First-principles data

A7 antimony, +1% uniaxial strain along [1-100], other dimensions held
functional: r2SCAN
free-carrier plasma energy averaged over all directions: 2.227 eV
⟨ρλ⟩ (orientational average): 90.37 10⁻¹⁶ Ω m²

γ''-NbNi3 (I4/mmm)
functional: r2SCAN+rVV10
total magnetic moment per atom: 0.0 Bohr magnetons per atom

PbRaBr₄ (P4/mmm, No. 123)
functional: r2SCAN+rVV10
atomic volume: 36 A^3/atom

AgLuSe₂ (P3̄m1, No. 164)
functional: r2SCAN+rVV10
mass density: 7.97 g/cm^3
energy above the convex hull of competing phases: 4 meV per atom
crystal binding energy relative to isolated atoms: 4.62 eV per atom
experiment: AgLuSe2 (orthorhombic, AgErSe2 type, P212121): density 7.64 g/cm³ (X-ray density)

NbHf₃C₄ (Pm3̄m, No. 221)
functional: PBEsol
bulk modulus: 273 GPa

Hg3TeS2 (Imm2)
functional: HSE06
computed band gap: 0.0 eV

cobalt ditelluride (CoTe₂), two-dimensional (2D) nanosheet, +2% biaxial strain in its plane
functional: MS2
computed band gap: 0.0 eV

orthorhombic TlF (Pbcm)
functional: HSE06
computed minimum direct energy gap: 3.93 eV

GaInBN₃ (Imm2, No. 44)
functional: PBEsol
remark: without LO-TO splitting
top zone-centre optical mode: 890 1/cm

potassium metasilicate (K₂SiO₃) (Cmcm, No. 63)
functional: r2SCAN
electronic part of the relative permittivity (ε_el): 2.38
min ω_opt(Γ): 65 1/cm
highest Γ-point phonon frequency including LO–TO splitting: 1091 1/cm
mean wavenumber of the polar vibrational modes: 193 1/cm

PbSc2O4 (Pmmn)
functional: r2SCAN+rVV10
formation energy: -3.0 eV per atom

BiRbS₂ (R3̄m, No. 166)
functional: PBE
electron band mass: 0.25 m_e

GeCrTe₃ (R3̄, No. 148), two-dimensional (2D) nanosheet, 2 layers
functional: PET-OMat-S+D3(BJ) (machine-learned potential)
cleaving energy: 0.4 J m⁻²

Be₂BrF₃ (Ima2, No. 46)
functional: r2SCAN
total magnetic moment per atom: 0.0 Bohr magnetons per atom

Ca2AlGe2 (P4/mbm)
functional: r2SCAN
total magnetic moment per atom: 0.0 Bohr magnetons per atom

zinc-blende GaAs (F-43m)
functional: PBE+D3
atomic volume: 23 A^3/atom
experiment: volume 22.59 Å³/atom (diffraction)